Computed values

hafnium germanate (P-42_1m) by MACE-MPA-0 (machine-learned potential) => volume 11.1 Å³/atom; vs observed: HfGeO4 (I41/a): volume 10.34 Å³/atom (diffraction)
zinc-blende gallium(III) phosphide by DFT-r2SCAN => volume 20.6 Å³/atom; vs observed: volume 20.24 Å³/atom (diffraction)
Th2C2Br (C2/m), no spin by r²SCAN+rVV10 => volume 20.6 Å³/atom
ZrVC2 (R-3m) by DFT-r2SCAN => volume 10.9 Å³/atom
Y(OH)F2·H2O (Pbcm) by r²SCAN+rVV10 => volume 9.6 Å³/atom
cubic Laves phase LaNi2 by DFT-r2SCAN => volume 16.3 Å³/atom; vs observed: volume 15.86 Å³/atom (diffraction)
Si2GeSn (Pmm2), +2.25% biaxial strain in the (001) plane by DFT (LDA) => volume 24.0 Å³/atom
cubic MnZrF6 (Fm-3m) by DFT-r2SCAN => volume 17.4 Å³/atom
rutile stannic oxide, at 3 GPa by PET-OMAD-S (machine-learned potential) => volume 12.0 Å³/atom; vs observed: SnO2 (P42/mnm) at ambient pressure: volume 11.92 Å³/atom (diffraction)
lithium zirconium nitride (P-3m1), -0.8% biaxial strain in the (0001) plane by DFT (LDA) => volume 9.6 Å³/atom
Mo2SeI2 (P1), no spin by DFT-r2SCAN => volume 29.6 Å³/atom
Pt3Zn3Sn2 (Pmm2), -1% uniaxial strain along [100] by DFT-r2SCAN => volume 16.7 Å³/atom
EuTa2O6 (europium tantalum oxide) (P-31m) by DFT-PBE => volume 14.4 Å³/atom; vs observed: EuTa2O6 (Pmmm): volume 13.02 Å³/atom (diffraction)
antiperovskite Fe3PtN by DFT-r2SCAN => volume 11.4 Å³/atom
intermetallic Au5Sn (R32), +2.4% uniaxial strain along [0001] by DFT-PBEsol => volume 18.0 Å³/atom; vs observed: unstrained Au5Sn (R32): volume 17.88 Å³/atom (diffraction)
CsCl-type AgCd by DFT-r2SCAN => volume 18.7 Å³/atom; vs observed: volume 18.46 Å³/atom (diffraction)